Crystal & Symmetry & Case & Functional & Remark & Result & expt. \\
\hline
orthorhombic Hf-Ta-Nb compound HfTaNb & Imma, no. 74 & - & PBEsol & - & lowest optical phonon frequency at Γ (imaginary shown as negative) 73.46 cm⁻¹ & - \\
Pd11Ag24Te & Cm & - & r²SCAN & - & E$_{hull}$ (compound itself excluded from the hull) 24 meV atom⁻¹ & - \\
cubic lanthanum yttrium oxide La$_{3}$YO$_{6}$ & Ia$\bar{3}$, no. 206 & Y-on-La antisite (YLa) & r2SCAN with HSE06 band edges & - & zero-phonon line (ZPL) for electron capture at q = +1 3.99 eV; lattice relaxation energy for electron capture by the +1 charge state 0.98 eV; average phonon energy ⟨ħω⟩ for electron trapping at a defect of charge +1 45 meV; lower limit of the Huang-Rhys parameter for electron capture at q = +1 22.0; classical energy barrier to non-radiative electron capture by the defect in charge state +1 2.32 eV; emission peak energy for radiative electron capture in charge state +1 3.02 eV & - \\
tetragonal AgCuHgSnSe$_{4}$ & I$\bar{4}$, no. 82 & - & r2SCAN+rVV10 & - & mean Bader charge on silver atoms 0.31 e; mean Bader charge on copper atoms 0.44 e; mean Bader charge on mercury atoms 0.41 e; mean Bader charge on tin atoms 1.23 e; mean Bader charge on selenium atoms -0.60 e & - \\
monoclinic rubidium sodium thorium sulfide Rb$_{2}$Na$_{2}$ThS$_{4}$ & C2/m, no. 12 & - & r2SCAN+rVV10 & - & density-of-states mass of conduction electrons 2.5 m_0; CB effective density of states at 300 K 9.7e+19 cm⁻³; energy difference between the first and second conduction bands 0.65 eV; m$_{h}$* 3.2 m_0; effective hole mass for density of states calculations 6.8 m_0; N$_{v}$ at 300 K 4.5e+20 cm⁻³ & - \\
monoclinic stannic sulfite & P2$_{1}$/c, no. 14 & O interstitial ($\mathrm{O_{i}}$), at the chemical potential limit most favorable to the defect & r2SCAN with HSE06 band edges & further charges may be stable & energy of formation for net charge 0 with the electron chemical potential at the VBM 0.05 eV & - \\
orthorhombic Sr-Ag-In compound SrAgIn$_{4}$ & Cmcm, no. 63 & (100) surface & r²SCAN & - & γ$_{surf}$ 0.61 J/m² & - \\
cubic Mg-Pt-Cu-Ga compound MgPtCuGa & F$\bar{4}$3m, no. 216 & - & optPBE-vdW & - & lowest optical phonon frequency at Γ (imaginary shown as negative) 87.41 cm⁻¹ & - \\
rhombohedral La-Mn-Sn compound La$_{2}$MnSn & R3m, no. 160 & - & HSE06 & not the ground state & ΔE$_{f}$ -0.32 eV/atom & - \\
K2ScPuS4 & P2/m & - & r2SCAN+rVV10 & - & valence-band separation E$_{v1}$ − E$_{v2}$ within the VBM spin channel 0.17 eV & - \\
monoclinic Ac$_{3}$Si$_{2}$S$_{8}$I & C2/c, no. 15 & Si-on-S antisite (SiS), 8f site, fractional coordinates 0.22, 0.43, 0.41 & r2SCAN+rVV10 with HSE06 band edges & further charges may be stable & transition level ε(+4/+2) measured from the VBM 1.08 eV; transition level ε(+4/+2) measured down from the CBM 2.93 eV; transition level ε(+2/+1) measured from the VBM 1.34 eV; transition level ε(+2/+1) measured down from the CBM 2.67 eV; transition level ε(+1/0) measured from the VBM 1.57 eV; transition level ε(+1/0) measured down from the CBM 2.43 eV & - \\
ullmannite-type IrSbSe & P213 & - & r²SCAN & - & ΔE$_{f}$ -0.55 eV/atom & - \\
glassy (Al$_{2}$O$_{3}$)$_{0.333}$(TiO$_{2}$)$_{0.667}$ & - & - & r2SCAN+rVV10 & a learned potential made the glass & volumetric mass density 3.68 g/cm3 & - \\
rhombohedral Mg$_{2}$Zn$_{3}$S$_{2}$Te$_{3}$ & R3m, no. 160 & - & PET-OMat-S (machine-learned potential) & without LO-TO splitting & ω$_{max}$(Γ) 320 cm⁻¹ & - \\
orthorhombic Y-Ir-Pt-Al compound Y$_{2}$IrPtAl$_{4}$ & Amm2, no. 38 & - & r²SCAN & metallic, and in good metals electrons carry most of the heat & K/G 1.89; longitudinal speed of sound 4.88 km/s; transverse elastic wave velocity v$_{t}$ 2.72 km/s; average sound speed v$_{avg}$ 3.03 km/s; Debye temperature (Θ$_{D}$) 337 K; theoretical minimum κ$_{L}$ 0.80 W/(m·K) & - \\
tetragonal Sc-Rh-Au compound ScRhAu$_{2}$ & P4/mmm, no. 123 & - & r²SCAN & - & electronic density of states at the Fermi level N(E$_{F}$) 0.18 per eV per atom & - \\
orthorhombic V-Ni-Ir compound V$_{3}$Ni$_{2}$Ir$_{3}$ & Immm, no. 71 & - & r²SCAN & - & density of states at the Fermi level with spin-orbit coupling 0.87 per eV per atom; cohesive energy E$_{c}$ including the spin-orbit interaction 5.67 eV/atom & - \\
tetragonal silver zirconium selenide Ag$_{4}$ZrSe$_{4}$ & I$\bar{4}$2m, no. 121 & - & r2SCAN+rVV10 and r2SCAN & - & position of the strongest Raman peak 233 cm⁻¹; integrated intensity of the strongest Raman line as a percentage of the total 42; scattering efficiency of the strongest Raman line 3200 ×10⁻⁹ per cm per sr; sum of the scattering efficiencies of all Raman lines 7600 ×10⁻⁹ per cm per sr; average high-frequency dielectric constant ε$_{∞}$ 6.95 & - \\
Tl2Cu2SnS4 & Ibam & - & r2SCANh & - & V/N 23.0 Å³ per atom & volume 22.58 Å³/atom (175 K, diffraction) \\
monoclinic Ba-Pt-Bi compound Ba$_{2}$PtBi$_{2}$ & C2/m, no. 12 & - & r2SCAN+rVV10 & - & unscreened Drude plasma frequency ħω_p 2.35 eV; lowest unscreened intraband plasma energy over electric-field directions 1.33 eV; energy of the lowest-lying plasmon 10.72 eV; total solar absorptance of an opaque surface 59 %; daylight transmission at 10 nm thickness 40 %; hyperbolic bandwidth 0.00 eV & - \\
tetragonal SrNdON & P4/nmm, no. 129 & - & r²SCAN & - & V/N 17.2 Å³ per atom & - \\
SrIn2 & Imma & - & r²SCAN & - & ρλ figure of merit along the worst transport axis 52.8 ×10⁻¹⁶ Ω m² & - \\
orthorhombic strontium chromium oxide Sr$_{2}$Cr$_{2}$O$_{5}$ & Pmmm, no. 47 & AFM, alternating (001) planes & optB86b-vdW & doubtful: it includes the strain energy of another functional's geometry & energy referenced to the state obtained from a ferromagnetic (FM) initial guess -77.18 meV per Cr atom & - \\
V2Au & C2/m & -0.8% uniaxial strain along [001] & HSE06 & - & computed bandgap energy 0.00 eV & - \\
monoclinic In$_{3}$Ga$_{2}$P$_{2}$As$_{3}$ & C2, no. 5 & - & WC & doubtful: the gap is so narrow that the bands may be inverted & m$_{e}$* 0.02 m_0 & - \\
Ba3Rh7Zn2 & R-3m & - & r²SCAN & - & CIE 1976 lightness 80; a* value 1; CIELAB yellow-blue coordinate b* 4; C*$_{ab}$ 4 & - \\
cubic barium bismuth oxide & Pm$\bar{3}$m, no. 221 & (210) surface, BiO (out of BiO$_{2}$) termination above BaO & r²SCAN & - & workfunction 3.10 eV & - \\
SrPt2In7 & I4/mmm & - & r²SCAN & - & hyperbolic bandwidth 0.00 eV; interband ε$_{2}$ averaged over 800–2500 nm 38 & - \\
orthorhombic iridium boride Ir$_{3}$B$_{2}$ & Fdd2, no. 43 & - & Eliashberg theory (on r2SCAN's linear response, with PBEsol's spin-orbit correction) & - & Sommerfeld constant from r2SCAN with any spin-orbit coupling correction included 10.46 mJ/(mol K²); r2SCAN superconducting critical temperature from the anisotropic Eliashberg equations with any spin–orbit coupling (SOC) correction applied 2.6 K; electron-phonon coupling constant λ 0.56; isotropic Eliashberg T$_{c}$ 2.1 K; r2SCAN Fermi-surface spread of the superconducting gap Δ$_{k}$, including any spin-orbit correction 50 %; r2SCAN London penetration depth λ$_{L}$ in the clean limit, including any SOC correction 73 nm & - \\
cubic SrCaFeSnO$_{6}$ & F$\bar{4}$3m, no. 216 & - & r2SCAN+U & - & unscreened Drude plasma frequency ħω_p 2.02 eV; total solar absorptance of an opaque surface 75 %; daylight transmission at 10 nm thickness 89 %; interband ε$_{2}$ averaged over 800–2500 nm 7.7 & - \\
BaZrP & P4/nmm & - & r2SCAN+rVV10 & - & Ba 5d PDOS at E$_{F}$ (states/eV/Ba atom) 0.36; Zr 4d PDOS at E$_{F}$ (states/eV/Zr atom) 0.84; P 3p PDOS at E$_{F}$ (states/eV/P atom) 0.065 & - \\
trigonal manganese tin chloride Mn$_{2}$SnCl$_{6}$ & P$\bar{3}$1m, no. 162 & - & HSE06 & - & computed lowest direct bandgap 4.07 eV; computed E$_{g}$^SOC 3.89 eV & - \\